Simulation summary

Calculations on NbPd<sub>6</sub>In (No. 123) with r2SCAN meta-GGA yield a volume of 15.6 A^3/atom.

Calculations on V<sub>3</sub>Rh<sub>3</sub>Pd<sub>2</sub> (No. 47) with r2SCAN meta-GGA yield an average Bader volume of V of 10.1 Å3, an average Bader volume of Rh of 16.1 Å3 and an average Bader volume of Pd of 16.2 Å3.

Calculations on La2Zn7In (P-4m2) with r2SCAN meta-GGA yield a maximum phonon energy of 27 meV.

With DFT (PBEsol), we obtain for B2 ScAg (Pm-3m) a volume of 19.3 A^3/atom. When it is measured, the volume is 19.86 Å³/atom (diffraction).

With r²SCAN+rVV10, we obtain for glassy Ta<sub>12.1</sub>Si<sub>9.6</sub>Zr<sub>7</sub>Y<sub>3.2</sub>O<sub>68.2</sub> (remark: a learned potential made the glass) a density of 5.50 g/cm3.

With SevenNet-0 (machine-learned potential), we obtain for MnNiAl<sub>2</sub> (No. 123) a volume of 12.6 A^3/atom.

Calculations on a (100)-oriented surface of V<sub>2</sub>O<sub>5</sub> (vanadium(V) oxide) (No. 62) (top layer O, then VO<sub>2</sub>, from the bulk band edges) with HSE06 hybrid DFT yield a surface EA of 5.57 eV. Measurements on V2O5 (Pmmn) find a surface electron affinity of 6.46 eV.

With r2SCAN meta-GGA, we obtain for Ir2NbTiLa (I-4m2) a ΔH<sub>f</sub> of -0.78 eV/atom.

Calculations on Sr<sub>2</sub>Zn<sub>3</sub>Ga (No. 8) with r2SCAN meta-GGA yield a spectral width of the hyperbolic regime of 0.00 eV and a mean interband ε″ (800–2500 nm) of 37.

With r2SCAN meta-GGA, we obtain for Li<sub>2</sub>RhGe<sub>2</sub> (No. 166) an unscreened Drude plasma frequency ħω_p of 5.84 eV, a lowest unscreened intraband plasma energy over electric-field directions of 5.40 eV, a lowest-energy plasmon of 18.49 eV, a plasmonic FOM (−Re ε/Im ε) at 633 nm of 0.22, an absorptance averaged over the solar spectrum in the opaque limit of 43 % and a visible light transmittance of a 10 nm film of 30 %.

Calculations on a MgBr<sub>2</sub>(0001)/RbLaSe<sub>2</sub>(10-14) junction, coincidence cell 2 with r²SCAN+rVV10 yield a work per unit area to separate the interface into two free surfaces of 0.206 J/m2, a minimum atom–atom distance between film and substrate of 3.69 angstrom and an interface dipole of -0.244 eV.

With DFT-LDA, we obtain for the (101) Sc<sub>5</sub>Ni<sub>4</sub>Zn surface (No. 123) (12.4 Å film) (remark: doubtful: it includes the strain energy of another functional's geometry) a surface energy γ of 2.01 J/m2.